Computed values

- ilmenite TiSnO3: r2SCAN+rVV10 with independent particles and HSE06's gap, at long wavelengths long-wave birefringence by independent particles 0.141, long-wave refractive index by independent particles 2.33
- HfTiC in R3m: PET-OMAD-S (machine-learned potential) elastic constant C44 36.39 GPa, Poisson's ratio (Hill average) 0.295, longitudinal speed of sound in a polycrystal 4.795 km/s, transverse speed of sound in a polycrystal 2.586 km/s, elastic Debye temperature 352.1 K
- ZrCd2Al in Fm-3m: SevenNet-l3i5 (machine-learned potential) formation energy -0.01 eV per atom
- trigonal CaAl2Ge2 in #164: DFT (r2SCAN) density of states within about 0.2 eV of the Fermi level 0.062 states/eV per atom
- tetragonal NdOI in #129: DFT-PBE density 5.47 g/cm³, energy above competing phases -172 meV/atom
- rhombohedral Sm2O3 in #167: DFT (r2SCAN) volume 15.9 Å³ per atom [experiment: Sm2O3 (C2/m): volume 14.97 Å³/atom (diffraction)]
- monoclinic Sr3Ga2TiO8 in #6: DFT (r2SCAN) density 5.36 g/cm³, energy above competing phases 25 meV/atom, cohesive energy 5.63 eV/atom
- tetragonal Rb2MoF6 in #139: r2SCAN+U (remark: the magnetic order is undecided) largest atomic moment 1.08 μB, magnetisation 0.14 T, lead of parallel spins over the best other order 0.0 meV per magnetic atom